Computed values

YCoZn4 (F-43m), at 5 GPa | optPBE-vdW (remark: doubtful: the gap is so narrow that the bands may be inverted) | mean electron effective mass: 0.85 electron masses
CaPt3Al2 (P6/mmm) | PBEsol | formation energy: -1.02 eV per atom
Ba2SiAs2 (P2_1/c) | r²SCAN+rVV10 | mean Bader charge (Ba): 1.31 e | mean Bader charge (Si): 0.38 e | mean Bader charge (As): -1.50 e
zinc-blende GaAs (F-43m), boron substituting for gallium complexed with zinc substituting for gallium | HSE06 | net spin moment (charge -1): 0 μB
AuCrSe2 (R-3m) | HSE06 | calculated least direct gap: 2.06 eV | calculated band gap with spin-orbit coupling: 1.00 eV
cotunnite-type CaH2 (Pnma) | r2SCAN | vibrational free energy (50 K): 120 meV/atom | vibrational free energy (100 K): 119 meV/atom | vibrational free energy (200 K): 114 meV/atom | vibrational free energy (298 K): 104 meV/atom | vibrational free energy (600 K): 49 meV/atom | vibrational free energy (1000 K): -71 meV/atom
Ca3Al2P4 (C2/c) | a model fitted to full electron-phonon transport (PBEsol, on bands fitted to HSE06's) | best power factor with holes, as a mean over directions, by a model fitted to full matrix elements: 4.2 μW/(cm K²) | best power factor with electrons, as a mean over directions, by a model fitted to full matrix elements: 4.3 μW/(cm K²)
HfGeTe (P4/nmm) | r²SCAN+rVV10 | mean on site force constant (Hf): 169 N/m | mean on site force constant (Ge): 121 N/m | mean on site force constant (Te): 145 N/m
P42/mnm ZnSb2O6(100) on P42/mnm MgSb2O6(100) | r²SCAN+rVV10 | work of separation: 3.27 J/m² | shortest distance across: 1.99 Å | interface dipole: -0.06 eV
MnP-type PdGe (Pnma) | HSE06 | bulk modulus: 138 GPa
Dy(SeO3)Cl (Pnma) | r2SCAN | static dielectric constant: 8.3
BaSrSiO4 (P3) | an estimate of Ce³⁺'s light (r²SCAN+U ΔSCF and a learned potential's force constants, scaled to measurement) (remark: in a strongly distorted host) | estimated energy of Ce³⁺'s 5d-4f emission: 3.08 eV